{"compound": "CaCl2", "space_group": "#166", "method": "r2SCAN+rVV10", "mean atomic volume [Å³/atom]": 27.3, "expt.": "CaCl2 (Pnnm): volume 28.09 Å³/atom (diffraction)"}
{"compound": "LaI3", "space_group": "#63", "method": "r2SCAN+rVV10", "net magnetization [Bohr magnetons per atom]": 0.00}
{"compound": "MoSrBaO5", "space_group": "#33", "method": "DFT-r2SCAN", "D_calc [g/cm3]": 5.76, "cohesive energy [eV/atom]": 5.79}
{"compound": "hexagonal GaTe", "space_group": "P63/mmc", "system": "sheet, 2 layers", "method": "DFT (LDA)", "cleavage energy [J/m²]": 0.15}
{"compound": "SnGe2O6", "space_group": "#21", "method": "HSE06@PBE", "computed E_gap [eV]": 4.37}
{"compound": "Pd2Ta", "space_group": "#71", "method": "DFT-r2SCAN", "ΔHf [eV/atom]": -0.46}
{"compound": "Ir2WHfSi2", "space_group": "#31", "method": "DFT-r2SCAN", "D_calc [g/cm3]": 15.03, "energy relative to competing phases [meV per atom]": 31, "cohesive energy [eV/atom]": 7.11, "DOS(EF) [per eV per atom]": 0.27}
{"compound": "Tl2Pd6Na3", "space_group": "#25", "method": "DFT-r2SCAN", "mean atomic volume [Å³/atom]": 23.4}
{"compound": "Cd2MnS3", "space_group": "P3m1", "method": "r2SCANh", "remark": "not the ground state", "computed largest gap near EF [eV]": 1.735, "computed energy gap between occupied and unoccupied states [eV]": 1.735, "largest local magnetic moment (spin contribution) [μ_B]": 4.490}
{"compound": "TiLaO3", "space_group": "#167", "method": "SCAN", "remark": "doubtful: it includes the strain energy of another functional's geometry", "ΔHf [eV/atom]": -3.59}
{"compound": "BiLiOS", "space_group": "#129", "method": "r2SCAN+rVV10", "mean atomic volume [Å³/atom]": 18.0}
{"compound": "PtNa2I6", "space_group": "#149", "method": "r2SCAN+rVV10", "computed E_gap [eV]": 1.02}
{"compound": "InThPo", "space_group": "#139", "method": "DFT-r2SCAN", "net magnetization [Bohr magnetons per atom]": 0.00}
{"compound": "Si3Ge2Sn", "space_group": "P3m1", "system": "(11-20) surface, 4.0 Å film, hydrogen-capped", "method": "DFT-r2SCAN", "computed E_gap [eV]": 2.33}
{"compound": "sphalerite ZnTe", "system": "-1.5% (001) biaxial strain", "method": "DFT-PBEsol", "bulk modulus B [GPa]": 55, "expt.": "unstrained ZnTe (F-43m): bulk modulus 52 GPa"}
{"compound": "ScBa2LiO4", "space_group": "#36", "method": "DFT-PBE", "D_calc [g/cm3]": 4.74, "energy relative to competing phases [meV per atom]": 71, "cohesive energy [eV/atom]": 5.43}
{"compound": "NbHf3C4", "space_group": "#166", "system": "neutral antisite Nb on the Hf sublattice (site 1 of 2), 32-atom supercell", "method": "DFT-PBE", "DOS within ~0.4 eV of EF [states/eV per atom]": 0.241}
{"compound": "Ag3PO4", "space_group": "C2", "method": "DFT-r2SCAN", "ΔHf [eV/atom]": -1.20, "expt.": "Ag3PO4 (P-43n): formation enthalpy -988.31 kJ/mol, or -1.2804 eV/atom"}
{"compound": "Gd2O3", "system": "(0001)-cut slab, film thickness ~12 Å", "method": "DFT-PBEsol", "largest local magnetic moment (spin contribution) [μ_B]": 6.761}
{"compound": "Ti2CaO4", "space_group": "#63", "system": "compare: mixture", "method": "BEEF-vdW", "formation energy calculated with the BEEF-vdW functional [eV/atom]": -2.968, "formation energy uncertainty from the BEEF-vdW ensemble [eV/atom]": 0.318, "ensemble spread of the energy of decomposition into competing phases [meV per atom]": 23, "fraction of ensemble samples in which its formation from the competing phases is energetically favourable [%]": 10}
{"compound": "TiSi2C3", "space_group": "I-4m2", "method": "PET-OMAD-S (machine-learned potential)", "shear modulus (VRH average) [GPa]": 76.34, "Young's modulus E in the Hill approximation [GPa]": 202.3, "elastic constant C11 [GPa]": 388.3, "elastic constant C12 [GPa]": 51.18, "elastic constant C13 [GPa]": 134.6, "elastic constant C33 [GPa]": 317.2}
{"compound": "Fe2VNbSb2", "space_group": "#115", "method": "DFT-PBEsol", "mean atomic volume [Å³/atom]": 16.4}
{"compound": "HgK2Te", "space_group": "#225", "method": "r2SCAN+rVV10", "D_calc [g/cm3]": 4.90, "energy relative to competing phases [meV per atom]": 4, "cohesive energy [eV/atom]": 2.17}
{"compound": "CuLuTe2", "space_group": "#156", "system": "temperature: 600, bands: hse06, doping: 20", "method": "Boltzmann transport at a constant relaxation time (r2SCAN's bands fitted to HSE06's, with spin-orbit coupling)", "Seebeck coefficient at 600 K and a hole concentration of 10²⁰ cm⁻³ in the constant relaxation time approximation [uV/K]": 126, "inertial (conductivity) effective mass at 600 K with 10²⁰ holes/cm³ [m0]": 0.37, "complexity factor (p-type, 10²⁰ carriers/cm³, 600 K)": 1.6, "(S²σ)_max for hole doping (CRTA, τ = 10 fs, T = 600 K) [μW/(cm K²)]": 12.2, "doping-optimized p-type power factor along the most favorable axis at 600 K for a 10 fs scattering time [μW/(cm K²)]": 12.7, "p-type PF_best/PF_worst at 600 K and the optimal doping for the best axis": 1.1}
{"compound": "TiTaRu2", "space_group": "P4/mmm", "method": "PW91", "remark": "doubtful: it includes the strain energy of another functional's geometry", "ΔHf [eV/atom]": -0.54}
{"compound": "fergusonite YNbO4", "space_group": "C2/c", "method": "HSE06+D3(BJ)-ATM", "computed largest gap near EF [eV]": 5.241, "computed energy gap between occupied and unoccupied states [eV]": 5.241, "expt.": "band gap 4.56 eV (monoclinic fergusonite, powder, 300 K, diffuse reflectance)"}
{"compound": "NbLiNa2O4", "space_group": "#13", "method": "DFT-r2SCAN", "remark": "without LO-TO splitting", "highest Γ-point phonon frequency [cm^-1]": 778}
{"compound": "RuUGe", "space_group": "#62", "method": "DFT-r2SCAN", "net magnetization [Bohr magnetons per atom]": 0.00}
{"compound": "PtSe2", "system": "neutral antisite Pt on the Se sublattice in a sheet, 36-atom supercell", "method": "DFT-PBE", "height difference Δz between the highest and lowest atoms [angstrom]": 2.693, "average outward breathing displacement of the defect's nearest neighbours [angstrom]": 0.007, "maximum change in position of a host atom [angstrom]": 0.031}
{"compound": "Nb2MgS4", "space_group": "#6", "method": "DFT-r2SCAN", "computed E_gap [eV]": 0.52}
{"compound": "Ca2Ge", "space_group": "Pnma", "method": "DFT-HSE06", "computed E_gap [eV]": 0.75}
{"compound": "demicheleite-(Br) (BiSBr)", "space_group": "#62", "method": "r2SCAN+rVV10", "hole effective mass in the heaviest direction [m0]": 2.38, "separation ΔE between the top valence band and the next lower band at the hole band edge [eV]": 0.33, "minimum interband spacing to the next-higher band over near-edge electron states [eV]": 0.00, "minimum VB1–VB2 splitting over states near the VBM [eV]": 0.00, "larger of the average electron and hole effective masses [m0]": 1.54, "heavier-to-lighter carrier mean effective mass ratio": 3.07}